DFT results

C₃Sc₄ [I4̄3d, #220], -2.4% biaxial strain in the (110) plane by r2SCAN-L → volume 12.9 Å³/atom
AgAuSe₄SiZn [I4̄, #82] by DFT (PBEsol) → volume 23.5 Å³/atom
CuGa₅Ru₄ [P4/mmm, #123] by r2SCAN meta-GGA → volume 13.4 Å³/atom
AsC₂PTi₄ [P6̄m2, #187] by SCAN → volume 12.9 Å³/atom
Sn2PbSiO8 [Cmmm] by DFT-LDA → volume 11.0 Å³/atom
Sc5AsP4 [I4/m] by r2SCAN meta-GGA → volume 19.1 Å³/atom
LiYbCu2P2 [P-3m1] by DFT (PBEsol) → volume 14.3 Å³/atom
Ca₂CuSn₂ [C2/m, #12] by r2SCAN meta-GGA → volume 25.3 Å³/atom
Pd2AsTe [P21/c] by r2SCAN meta-GGA → volume 19.7 Å³/atom
NbNi₂TiZn₂ [P3̄m1, #164], at 20 GPa by HSE06 hybrid DFT → volume 12.2 Å³/atom
nickel monosilicide [Pmmn, #59] by HSE06 hybrid DFT → volume 11.2 Å³/atom; vs experiment: NiSi (Pnma): volume 12.15 Å³/atom (diffraction)
Rh8AlGa7 [R3] by r2SCAN meta-GGA → volume 14.0 Å³/atom